Formula, Space group, System, Theory, Remark, Maximum zone-center phonon frequency (no LO-TO splitting) [cm^-1], measured
CsRbInGaO4, I-4, -, DFT (r2SCAN), without LO-TO splitting, 741, -
cubic BeTe, "F-43m, no. 216", -, DFT (r2SCAN), without LO-TO splitting, 455, "BeTe (F-43m): highest zone-centre phonon = 461 cm⁻¹ (film, Raman scattering)"
cubic CaSiO3 perovskite, -, -, DFT (r2SCAN), has imaginary modes; without LO-TO splitting, 739, -
trigonal HfPt3S8, "P-3m1, no. 164", -, r²SCAN+rVV10, without LO-TO splitting, 344, -
hexagonal AgNi2Cu3, "P6/mmm, no. 191", -, EAM (force field), without LO-TO splitting, 348, -
cubic La6LuGaO, "F-43m, no. 216", -, SevenNet-0 (machine-learned potential), without LO-TO splitting, 131, -
monoclinic Sr2CaF7, "C2/m, no. 12", -, DFT (r2SCAN), has imaginary modes; without LO-TO splitting, 362, -
monoclinic PtGeS4, "C2/m, no. 12", -, r²SCAN+rVV10, without LO-TO splitting, 368, -
tetragonal K2Al3, "I4/mmm, no. 139", -, PET-OMat-S (machine-learned potential), without LO-TO splitting, 425, -
rhombohedral ordered In0.5Ga0.5P0.5As0.5, "R3m, no. 160", "-4.5% biaxial strain in the (0001) plane, other dimensions held", DFT (r2SCAN), without LO-TO splitting, 395, -
orthorhombic BaSr2Cu4, "Immm, no. 71", -, PET-OMat-S (machine-learned potential), without LO-TO splitting, 151, -
Ta3Ga, Pm-3n, -, PET-OMAD-S (machine-learned potential), without LO-TO splitting, 229, -